Q: What does PBEsol give for tetragonal LiBePS₄ (I-4) (remark: without LO-TO splitting)?
A: The highest zone-center phonon is 575 cm-1.

Task: estimate the PBE result for cubic MgAgSn (F-43m).
Answer: formation energy -0.17 eV/atom

Task: estimate the r2SCAN+rVV10 result for monoclinic LiCrP₂Se₆ (C2).
Answer: density 4.34 g/cm³, energy above competing phases -52 meV/atom and cohesive energy 3.44 eV/atom

Task: estimate the PBEsol result for tetragonal Zr₂Ag (I4/mmm) (+1.5% biaxial strain parallel to (001)).
Answer: density of states within about 0.2 eV of the Fermi level 0.580 states/eV per atom, mean Fermi velocity 4.151 10⁵ m/s, Drude plasma energy (mean over directions) 3.902 eV, Drude plasma energy (in the basal plane) 3.784 eV, Drude plasma energy (along c) 4.128 eV and resistivity times mean free path, ρλ (mean over directions) 16.04 10⁻¹⁶ Ω m²

Task: estimate the r²SCAN result for tetragonal SnSi₅ (I-4m2).
Answer: hole mass (harmonic mean over directions) 0.191 m_e

Q: What does HSE06 give for orthorhombic Zn₂BeMoN₄ (Pna2₁)?
A: The calculated band gap is 3.42 eV.

Q: What does r²SCAN give for tetragonal PtAg (P4/mmm)?
A: The bulk modulus is 173 GPa.

Q: What does r2SCAN+D3(BJ) give for monoclinic InGaAlAs₃ (Pm)?
A: The electron effective mass is 0.07 m_e.

Q: What does PBEsol give for tetragonal platinous sulfide (P4₂/mmc) (uniaxial strain ε = -0.75% along [001])?
A: The elastic constant C33 is 330.3 GPa, the elastic constant C44 is 25.89 GPa, the energy relative to the unstrained cell is 0.597 meV/atom, the uniaxial stress, positive in tension is -1.380 GPa, the Poisson's ratio (Hill average) is 0.399 and the longitudinal speed of sound in a polycrystal is 4.360 km/s.

Task: estimate the r2SCAN+rVV10 result for rhombohedral K₄TeS₂ (R-3m).
Answer: density 2.50 g/cm³, energy above competing phases 23 meV/atom and cohesive energy 2.90 eV/atom

Q: What does r2SCAN+D4 give for monoclinic Nb₂PtSe₆ (C2/m)?
A: The volume is 22.5 Å³/atom.

Task: estimate the Boltzmann equation in r2SCAN+rVV10 result for cubic LaRhSe (F-43m) (temperature: 300).
Answer: mean width of the phonons, as a share of their frequency, at 300 K by the Boltzmann equation in r2SCAN 45.0 %

Task: estimate the PBE result for an isolated sheet of NbMoTe₄ (in-plane εxx = εyy = +0.5%).
Answer: mean distance to the nearest neighbour 2.784 Å, height between the outermost atoms 4.252 Å, shortest distance from Mo to its first shell of neighbours 2.729 Å and longest distance from Mo to its first shell of neighbours 2.947 Å

Q: What does r2SCAN+rVV10 give for tetragonal calcium nickel nitride (P4₂/mmc)?
A: The density is 4.32 g/cm³ and the cohesive energy is 4.76 eV/atom.

Q: What does r2SCAN+rVV10 give for orthorhombic PbZrS₃ (Pnma)?
A: The static dielectric constant is 27.3.

Q: What does SCAN give for La4Zr3O12 (R-3) (-0.5% biaxial strain in the (0001) plane)?
A: The hole mass (harmonic mean over directions) is 1.201 m_e.

Task: estimate the PET-MAD, on a structure that it relaxed and DFT didn't result for the (101) surface of YRhGa (Pnma).
Answer: adsorption energy of C by a learned potential, which relaxed the structure 2.81 eV, adsorption energy of CH3 by a learned potential, which relaxed the structure 0.12 eV and adsorption energy of C less that of CH3 by a learned potential, which relaxed the structure 2.69 eV

Task: estimate the r2SCANh result for orthorhombic MgBe₂H₆ (F222).
Answer: volume 12.0 Å³/atom

Task: estimate the r2SCAN+rVV10 result for orthorhombic Mg₂HgTe₃ (Imm2).
Answer: magnetic moment 0.00 μB/atom

Task: estimate the r2SCAN+rVV10 result for cubic La₃InBr₃ (Pm-3m).
Answer: magnetic moment 0.00 μB/atom

Q: What does r2SCAN+rVV10 give for TlLaSe2 (P63/mmc)?
A: The hole mass in the heaviest direction is 0.50 mₑ, the holes' distance to the next band at their edge is 0.88 eV, the electrons' least distance to the next band, among the states near their edge is 0.00 eV, the holes' least distance to the next band, among the states near their edge is 0.69 eV, the distance from the electrons' edge to the other spin's is 0.00 eV and the distance from the holes' edge to the other spin's is 0.00 eV.

Task: estimate the HSE06 result for orthorhombic Cs₂AgNbSe₄ (Fddd).
Answer: volume 36.8 Å³/atom
In the lab, it shows a volume of 34.89 Å³/atom (diffraction).

Task: estimate the harmonic phonons (r2SCAN+U, with PBEsol+U's Born charges) result for Li2CrO3 (Fddd).
Answer: lowest optical phonon at Γ (negative if imaginary) by r2SCAN+U 94 cm⁻¹, highest phonon at Γ without the LO shift by r2SCAN+U 728 cm⁻¹, lowest phonon among the waves that double the cell (negative if imaginary) by r2SCAN+U 70 cm⁻¹, most imaginary phonon (negative, or 0 if there is none) by r2SCAN+U 0 cm⁻¹, top of the phonon spectrum by r2SCAN+U 747 cm⁻¹ and mean phonon frequency by r2SCAN+U 404 cm⁻¹

Task: estimate the PBEsol result for B2 MgRh.
Answer: Poisson's ratio (Hill average) 0.284, longitudinal speed of sound in a polycrystal 5.483 km/s, transverse speed of sound in a polycrystal 3.013 km/s and elastic Debye temperature 408.6 K